DFT results

| Crystal | Space group | System | Functional | Remark | Result |
|---|---|---|---|---|---|
| Ni₃In₄ | #12 | - | r2SCAN meta-GGA | - | Ni 3d orbital occupancy per atom 8.9; barycentre of the filled part of the Ni 3d band referenced to the Fermi energy -1.66 eV; In 5s orbital occupancy per atom 1.2; barycentre of the filled part of the In 5s band referenced to the Fermi energy -5.53 eV; In 5p orbital occupancy per atom 2.1; barycentre of the filled part of the In 5p band referenced to the Fermi energy -3.41 eV |
| Zn(HSeO₃)₂·2H₂O | #14 | - | r²SCAN+rVV10 | - | Zn 3d orbital occupancy per atom 10; DOS-weighted average of E − E_VBM over occupied Zn 3d states -3.62 eV; H 1s orbital occupancy per atom 0.4; DOS-weighted average of E − E_VBM over occupied H 1s states -6.86 eV; Se 4p orbital occupancy per atom 2.1; DOS-weighted average of E − E_VBM over occupied Se 4p states -4.73 eV |
| Na₂InPb | #216 | - | DFT-LDA | without LO-TO splitting | highest Γ-point phonon frequency 161 cm^-1 |
| Li₂TeCl₆ | #162 | P-31m order with 33% unlike pairs | DFT-LDA | - | calculated bandgap 0.0 eV |
| C9H16O3 | P21 | - | r²SCAN+rVV10 | - | effective electron mass in the b direction 2.1 m_0; electron effective mass along the a axis 3.6 m_0 |
| RuP4 | C2221 | - | DFT (PBEsol) | - | bulk modulus K 164 GPa |
| Cs₂KYH₄F₂ | #139 | - | an estimate of Ce³⁺'s light (r²SCAN+U ΔSCF and a learned potential's force constants, scaled to measurement) | - | estimated Ce³⁺ 5d→4f emission energy 1.84 eV |
| K₂LiPuCl₅ | #36 | - | r²SCAN+U | - | Pu spin moment magnitude (with SOC) 5.27 μB; total spin magnetic moment with spin-orbit coupling 5.86 μB per formula unit |